{"compound": "rutile GeO2", "system": "(001) biaxial strain, ε = +1%", "method": "PBEsol", "V/N [Å^3/atom]": 9.6, "experiment": "unstrained GeO2 (P42/mnm): volume 9.26 Å³/atom (diffraction)"}
{"compound": "Pr2O2Te", "space_group": "I4/mmm", "method": "r2SCAN", "V/N [Å^3/atom]": 21.9, "experiment": "volume 21.16 Å³/atom (diffraction)"}